First-principles data

## rhombohedral CaHgAl4Ge2 (R-3m)
BEEF-vdW results
atomic volume: 22 Å³/atom

## In3SnO6 (Ibca)
r2SCAN results
atomic volume: 13 Å³/atom

## orthorhombic CrO2 (chromium dioxide) (Pnma)
r2SCAN results
atomic volume: 10 Å³/atom
measured: CrO2 (P42/mnm): volume = 9.50 Å³/atom (diffraction)

## tetragonal Li2BiIO5 (P4mm)
r2SCAN results
atomic volume: 16 Å³/atom

## triclinic SrBrF5 (P-1)
PBE0 results
atomic volume: 19 Å³/atom

## MoPtNi2 (Pmm2)
r2SCAN results
atomic volume: 13 Å³/atom

## orthorhombic Cd2BiPO6 (Cmc2_1)
MACE-MPA-0 (machine-learned potential) results
atomic volume: 14 Å³/atom

## triclinic Cu2ZnSiSeS3 (P1)
r2SCAN results
atomic volume: 19 Å³/atom